Calculated properties

r²SCAN run on CoPd3Si8 (space group Pm-3m) (remark: without LO-TO splitting) finished: top optical phonon = 397 cm⁻¹
PET-OMat-S (machine-learned potential) run on TiTaAl2 (space group P2/m) (remark: without LO-TO splitting) finished: top optical phonon = 320 cm⁻¹
r²SCAN+D3(BJ) run on BCl (space group P4_2/nmc), at p = 0.5 GPa (remark: without LO-TO splitting) finished: top optical phonon = 1380 cm⁻¹ [observed: BCl (P42/nmc) at ambient pressure: highest zone-centre phonon = 1302 cm⁻¹ (Raman and infrared spectroscopy)]
GGA-PBEsol run on ordered Ni4Sn0.5Ge0.5 (space group C2/m) (remark: without LO-TO splitting) finished: top optical phonon = 324 cm⁻¹
r²SCAN run on CuInSb2 (space group Cmmm) (remark: without LO-TO splitting) finished: top optical phonon = 213 cm⁻¹
r²SCAN run on CdGaAlSSe3 (space group P1) (remark: without LO-TO splitting) finished: top optical phonon = 416 cm⁻¹
r²SCAN run on Cd2BeO3 (space group Cmc21) (remark: without LO-TO splitting) finished: top optical phonon = 757 cm⁻¹
r²SCAN run on Y3O4Cl (space group Cmcm) (remark: without LO-TO splitting) finished: top optical phonon = 607 cm⁻¹
rVV10 run on ordered Hf0.5Ti0.5SSe (space group C2/m) (remark: without LO-TO splitting) finished: top optical phonon = 310 cm⁻¹
r²SCAN run on EuCdB5O10 (space group P21/c) (remark: without LO-TO splitting) finished: top optical phonon = 1437 cm⁻¹
rVV10 run on SnHf2Se6 (space group P-3m1), (0001) biaxial strain, ε = +1.5% (remark: without LO-TO splitting) finished: top optical phonon = 237 cm⁻¹
r²SCAN run on TiY4O4Se4 (space group C2/m) (remark: has imaginary modes; without LO-TO splitting) finished: top optical phonon = 622 cm⁻¹
GGA-PBEsol run on GaAl2AsN2 (space group P3m1) (remark: without LO-TO splitting) finished: top optical phonon = 728 cm⁻¹
PET-OMat-S (machine-learned potential) run on Fe5Ca (space group P6/mmm) (remark: without LO-TO splitting) finished: top optical phonon = 292 cm⁻¹
vdW-DF2 run on Pb2AlNbO6 (space group Fm-3m) (remark: without LO-TO splitting) finished: top optical phonon = 741 cm⁻¹
r²SCAN run on Ag2ZnPbS4 (space group I-4) (remark: without LO-TO splitting) finished: top optical phonon = 296 cm⁻¹
r²SCAN run on Na2PbI4 (space group Cmmm) (remark: without LO-TO splitting) finished: top optical phonon = 154 cm⁻¹
r²SCAN+rVV10 run on Rb2LuScS4 (space group P-3m1) (remark: without LO-TO splitting) finished: top optical phonon = 349 cm⁻¹
r²SCAN run on BaMn2AsP (space group I4mm) (remark: without LO-TO splitting) finished: top optical phonon = 290 cm⁻¹
r²SCAN run on In3SbSe2 (space group Immm), at p = 0.5 GPa (remark: without LO-TO splitting) finished: top optical phonon = 163 cm⁻¹
GGA-PBEsol run on AlKSi (space group P6_3/mmc) (remark: without LO-TO splitting) finished: top optical phonon = 447 cm⁻¹
r²SCAN+D3(BJ)-ATM run on Li2HgBr4 (space group P-42m) (remark: without LO-TO splitting) finished: top optical phonon = 346 cm⁻¹
r²SCAN run on La3FeBi (space group R3m), +1% biaxial strain in the (0001) plane (remark: without LO-TO splitting) finished: top optical phonon = 132 cm⁻¹
r²SCAN+D3(BJ) run on LiI (space group P-3m1), uniaxially strained by +1% along [1-100] (remark: without LO-TO splitting) finished: top optical phonon = 295 cm⁻¹ [observed: LiI (Fm-3m): highest zone-centre phonon = 144 cm⁻¹ (film, far-infrared transmission)]
HSE run on AgPt2Ta (space group I4/mmm) (remark: without LO-TO splitting) finished: top optical phonon = 191 cm⁻¹
HSE run on La2BiO2 (space group I4/mmm), +0.8% biaxial strain in the (001) plane (remark: without LO-TO splitting) finished: top optical phonon = 430 cm⁻¹
GGA-PBEsol run on In3Ni2 (space group P-3m1) (remark: without LO-TO splitting) finished: top optical phonon = 211 cm⁻¹
r²SCAN run on Yb2H3Br (space group P-3m1) (remark: without LO-TO splitting) finished: top optical phonon = 1177 cm⁻¹
r²SCAN run on SnPb3Se4 (space group R-3m) (remark: without LO-TO splitting) finished: top optical phonon = 156 cm⁻¹
PET-OMat-S+D3(BJ) (machine-learned potential) run on AlBr2I (space group P-1), at p = 2 GPa (remark: without LO-TO splitting) finished: top optical phonon = 453 cm⁻¹
r²SCAN+rVV10 run on Cu2WTe4 (space group P-42m) (remark: without LO-TO splitting) finished: top optical phonon = 248 cm⁻¹
GGA-PBEsol run on ZnTeO4 (space group P2/c), at p = 4 GPa (remark: without LO-TO splitting) finished: top optical phonon = 772 cm⁻¹